In<sub>3</sub>RhSc<sub>8</sub> (P6<sub>3</sub>mc) by DFT (r2SCAN) -> abs. cross section per particle volume (small sphere in water, 400–700 nm) 18 μm²/μm³, abs. cross section per particle volume (small sphere in water, 700–1350 nm) 4.6 μm²/μm³
ordered Hf<sub>0.25</sub>Ti<sub>0.75</sub>Ru (Pmmm) by DFT (r2SCAN) (remark: metallic, and in good metals electrons carry most of the heat) -> K/μ 1.95, v<sub>l</sub> 6.11 km s⁻¹, transverse sound velocity 3.37 km s⁻¹, mean sound velocity v<sub>m</sub> 3.76 km s⁻¹, characteristic Debye temperature Θ 453 K, minimum lattice contribution to the thermal conductivity 1.2 W/m-K
L10 FePt (P4/mmm) by DFT (r2SCAN) (remark: not the ground state) -> cell volume per atom 13.9 Å³/atom [experiment: volume = 13.70 Å³/atom (diffraction)]
HoRh3C (Pm-3m) by DFT (r2SCAN) (remark: metallic, and in good metals electrons carry most of the heat) -> K/μ 2.57, v<sub>l</sub> 5.39 km s⁻¹, transverse sound velocity 2.73 km s⁻¹, mean sound velocity v<sub>m</sub> 3.06 km s⁻¹, characteristic Debye temperature Θ 377 K, minimum lattice contribution to the thermal conductivity 1.0 W/m-K
MnCuF<sub>6</sub> (P-1) by r2SCAN+U -> formation energy per atom -2.28 eV atom⁻¹
HfAg<sub>2</sub>S<sub>3</sub> (Cmce) by DFT (r2SCAN) -> magnetization M 0.00 μB/atom
Al6N4PAs (P3m1) by DFT-LDA (remark: doubtful: it includes the strain energy of another functional's geometry) -> formation energy per atom -1.03 eV atom⁻¹
AlAgCa (P-62m) by DFT (r2SCAN) -> formation energy per atom -0.31 eV atom⁻¹
AuNa<sub>3</sub>O<sub>3</sub> (P4<sub>2</sub>/mnm) by DFT (r2SCAN) -> formation energy per atom -1.21 eV atom⁻¹
VPbRbBr<sub>6</sub> (C2) by r2SCAN+U+rVV10 -> magnetization M 0.22 μB/atom
C<sub>6</sub>H<sub>4</sub>HgN<sub>4</sub>S<sub>2</sub> (C2/c) by r2SCAN + spin-orbit coupling -> valence-band spin-splitting energy 0.00 meV, k-linear spin-splitting coefficient of the valence band 0.00 eV Å, SOC-induced conduction-band spin splitting 0.00 meV, conduction-band spin-splitting coefficient α 0.00 eV Å
RhNiCaGe<sub>2</sub> (I-4m2) by DFT (r2SCAN) -> imaginary part of the interband dielectric function at 3 eV 12, imaginary part of the interband dielectric function at 5 eV 5.6
InAuLaCa (F-43m) by DFT (r2SCAN) -> total DOS at the Fermi energy calculated with SOC 0.68 per eV per atom
PtPdNb<sub>6</sub> (Pm-3) by r2SCAN+DMFT at 600 K with a fixed double counting, paramagnetic -> DMFT-calculated electronic gap of the paramagnet 0.0 eV, effective mass enhancement from dynamical mean-field theory 1.10, DMFT instantaneous local magnetic moment 1.726 Bohr magnetons
Cu<sub>4</sub>ScY (Immm) by DFT (r2SCAN) -> zz component of the Cu electric-field-gradient tensor in its principal axis system 5.70 ×10²¹ V/m², EFG asymmetry parameter η at the Cu site 0.21, absolute value of eQV_zz/h at the copper nucleus 30.3 MHz, highest-frequency Cu NQR line 15.3 MHz
YTl<sub>4</sub>Cl<sub>7</sub> (C2/m) by r2SCAN+rVV10 -> hole effective mass along the b axis 0.95 m0, effective hole mass 27° away from the [101] direction 1.9 m0, effective hole mass 24° away from the [10−1] direction 4.2 m0
ThCr2Si2-type KNi2Se2 (I4/mmm) by DFT (r2SCAN) -> logarithmic volume derivative of the magnetic moment 0.95, bulk modulus of elasticity 42.4 GPa
RhAlF<sub>6</sub> (R-3) by DFT (r2SCAN) -> cell volume per atom 11.1 Å³/atom
CoMn<sub>2</sub>Sb (Imm2) by DFT (r2SCAN) -> frequency of the highest phonon mode 258 1/cm, phonon band centre 147 1/cm, first-moment Debye temperature 283 K, largest gap in the phonon spectrum 0 1/cm, zero-point energy 27.4 meV per atom, heat capacity per unit mass at constant volume and 298 K 0.328 J/(g K)
orthorhombic lanthanum chromite by r2SCAN+U -> formation energy per atom -3.20 eV atom⁻¹ [experiment: formation enthalpy = -1536 kJ/mol (298.15 K, from solid-state cell emf measured at 875-1175 K)]
ordered Sc<sub>2</sub>Se<sub>2.5</sub>S<sub>0.5</sub> (C2/m) by HSE06 + spin-orbit coupling -> intrinsic conductivity per relaxation time σ/τ at room temperature along the least conductive axis 0.00052 ×10¹⁸ per Ω m s, intrinsic conductivity per relaxation time σ/τ at 600 K along the least conductive axis 0.057 ×10¹⁸ per Ω m s, intrinsic conductivity per relaxation time σ/τ at 900 K along the least conductive axis 0.31 ×10¹⁸ per Ω m s
SnNi<sub>5</sub>Sc<sub>6</sub> (Cmmm) by DFT (r2SCAN) -> optical reflectivity R at 450 nm 43 %, optical reflectivity R at 550 nm 38 %, optical reflectivity R at 633 nm 36 %, optical reflectivity R at 650 nm 35 %
Ba4RhAsI2 (P2/m) by r2SCAN+rVV10 -> zz component of the Rh electric-field-gradient tensor in its principal axis system -1.47 ×10²¹ V/m², EFG asymmetry parameter η at the Rh site 0.24, zz component of the As electric-field-gradient tensor in its principal axis system 4.21 ×10²¹ V/m², EFG asymmetry parameter η at the As site 0.02, absolute value of eQV_zz/h at the arsenic nucleus 31.6 MHz, highest-frequency As NQR line 15.8 MHz
Na<sub>2</sub>CsSbSe<sub>4</sub> (I-42m) by DFT (r2SCAN) -> isotropic shear modulus μ (Hill approximation) 8.16 GPa, Young's modulus (Voigt–Reuss–Hill average) 21.37 GPa, elastic constant C<sub>11</sub> 38.49 GPa, elastic constant C<sub>12</sub> 17.68 GPa, elastic constant C<sub>13</sub> 11.11 GPa